Computed values

BaMgC2O6 in R-3 by DFT (PBEsol) (remark: without LO-TO splitting) → top zone-centre optical mode 1439 cm⁻¹
Ni3InBi intermetallic in P-6m2 by PET-OMat-S (machine-learned potential) (remark: without LO-TO splitting) → top zone-centre optical mode 238 cm⁻¹
titanium oxide Ti3O5 in C2/m by r2SCAN+U (remark: without LO-TO splitting) → top zone-centre optical mode 732 cm⁻¹
Ca2CuGe2 in C2/m by PET-OMat-S (machine-learned potential) (remark: without LO-TO splitting) → top zone-centre optical mode 226 cm⁻¹
C16H20CaO12P2 in P-1 by r2SCAN+rVV10 (remark: without LO-TO splitting) → top zone-centre optical mode 3548 cm⁻¹
Mg2LuSbO6 in R3 by BEEF-vdW (remark: without LO-TO splitting) → top zone-centre optical mode 664 cm⁻¹
CuAu-ordered CuAlS2, at 9 gigapascals by r2SCAN meta-GGA (remark: without LO-TO splitting) → top zone-centre optical mode 498 cm⁻¹ [lab value: CuAlS2 (I-42d) at ambient pressure: highest zone-centre phonon = 446 cm⁻¹ (single crystal, 300 K, Raman scattering)]
platinum indium antimonide Pt6InSb in P4/mmm by PET-OMat-S (machine-learned potential) (remark: without LO-TO splitting) → top zone-centre optical mode 165 cm⁻¹
Na2AcLuSe4 in P2/m by r2SCAN meta-GGA (remark: without LO-TO splitting) → top zone-centre optical mode 180 cm⁻¹
Zn2SiO4 phase III, shear strain of +4.5% between the [001] and [010] directions by r2SCAN meta-GGA (remark: without LO-TO splitting) → top zone-centre optical mode 1026 cm⁻¹
In3Al2AsSb4 in R3m, cell parameters taken from In3Ga2AsSb4 by PET-OMAD-S (machine-learned potential) (remark: without LO-TO splitting) → top zone-centre optical mode 341 cm⁻¹
P in Pm by r2SCAN+rVV10 (remark: without LO-TO splitting) → top zone-centre optical mode 469 cm⁻¹ [lab value: P (orthorhombic A17 black phosphorus, Cmce): highest zone-centre phonon = 467 cm⁻¹ (Raman)]
TiRuAl2 intermetallic in F-43m, at 12 gigapascals by HSE06 hybrid DFT (remark: without LO-TO splitting) → top zone-centre optical mode 422 cm⁻¹
Cd2HgZnSe3S in Pmm2, +2.4% equibiaxial strain in (001), other strain components zero by r2SCAN meta-GGA (remark: without LO-TO splitting) → top zone-centre optical mode 251 cm⁻¹
hafnium titanium tin carbide HfTiSn2C4 in P3m1, -3% (11-20) biaxial strain by r2SCAN meta-GGA (remark: without LO-TO splitting) → top zone-centre optical mode 769 cm⁻¹
silver scandium tungsten oxide AgScW2O8 in C2/c by r2SCAN meta-GGA (remark: without LO-TO splitting) → top zone-centre optical mode 908 cm⁻¹
Y2ScMg intermetallic in P4mm by DFT (PBEsol) (remark: without LO-TO splitting) → top zone-centre optical mode 226 cm⁻¹
Pt2SSe3 in Cm, at 4 gigapascals by rVV10 (remark: without LO-TO splitting) → top zone-centre optical mode 293 cm⁻¹
BeIn2SiN4 in I-42m by DFT (PBEsol) (remark: without LO-TO splitting) → top zone-centre optical mode 736 cm⁻¹
Ca5Ge4Te9 in P-3m1 by r2SCANh (remark: without LO-TO splitting) → top zone-centre optical mode 229 cm⁻¹
Zr2V2CN3 in Cmmm by HSE06 hybrid DFT (remark: without LO-TO splitting) → top zone-centre optical mode 751 cm⁻¹
ilmenite-type ZnTiO3 in R-3 by r2SCANh (remark: without LO-TO splitting) → top zone-centre optical mode 720 cm⁻¹
rubidium silver selenide RbAgSe4 in P2_12_12_1 by r2SCAN+rVV10 (remark: without LO-TO splitting) → top zone-centre optical mode 249 cm⁻¹
Ti2CoAl8 in P4/mmm by EAM (force field) (remark: without LO-TO splitting) → top zone-centre optical mode 298 cm⁻¹